DFT (r2SCAN) predicts that the (112̄0) TaTi₂SiC₄ surface (P3m1, No. 156) (6.5 Å film) has a mean distance to the nearest neighbour of 1.924 Å, a distance between the film's outermost nuclei of 5.077 Å and a shortest distance between two atoms of 1.786 Å.
r2SCAN+U+rVV10 gives CeFeCl₆ (C2/m, No. 12) a theoretical least direct gap of 0.78 eV.
DFT (LDA) gives ZnFe2Se4 (C2/m) a density of states within about 0.2 eV of the Fermi level of 0.637 states/eV per atom, a spin polarisation near the Fermi level of -13.94 % and a largest spin moment on one atom of 1.221 μB.
DFT (r2SCAN) gives FeCo14Ir (Amm2) a states at Fermi level with spin-orbit coupling of 0.66 per eV per atom and a cohesive energy with spin-orbit coupling of 4.72 eV/atom.
Boltzmann equation in r2SCAN+rVV10 predicts that α-lithium aluminate (R3̄m, No. 166) (temperature: 300, grain: 20) has a mean lattice thermal conductivity at 300 K by the Boltzmann equation in r2SCAN of 25.88 W/(m K), a lattice thermal conductivity in its worst direction at 300 K by the Boltzmann equation in r2SCAN of 11.46 W/(m K), a ratio of the best direction's lattice thermal conductivity to the worst's at 300 K by the Boltzmann equation in r2SCAN of 2.89, a mean width of the phonons, as a share of their frequency, at 300 K by the Boltzmann equation in r2SCAN of 1.27 %, a share of the lattice thermal conductivity that is tunnelling between modes at 300 K by the Boltzmann equation in r2SCAN of 1.46 % and a mean lattice thermal conductivity in r2SCAN with dispersion forces at 300 K in grains of 20 nm of 13.3 W/(m K). When LiAlO2 (P41212) is measured, the thermal conductivity is 13.5 W/(m K) (300 K, experimental value quoted from Ortiz et al.).
r2SCAN+SOC gives Hf₄CuP (P4/mcc, No. 124) a theoretical band gap of 0.00 eV.
DFT (r2SCAN) gives Sc₆Mg₂Fe (Amm2, No. 38) a nearest neighbours (Sc–Fe) of 2.64 Å and a nearest neighbours (Sc–Mg) of 3.13 Å.
DFT (r2SCAN) gives Sc₅AgGa₂ (I4/mcm, No. 140) an elastic constant (C11) of 133 GPa, an elastic constant (C12) of 54.7 GPa, an elastic constant (C13) of 53.8 GPa, an elastic constant (C33) of 96.5 GPa, an elastic constant (C44) of 29.4 GPa and an elastic constant (C66) of 53.3 GPa.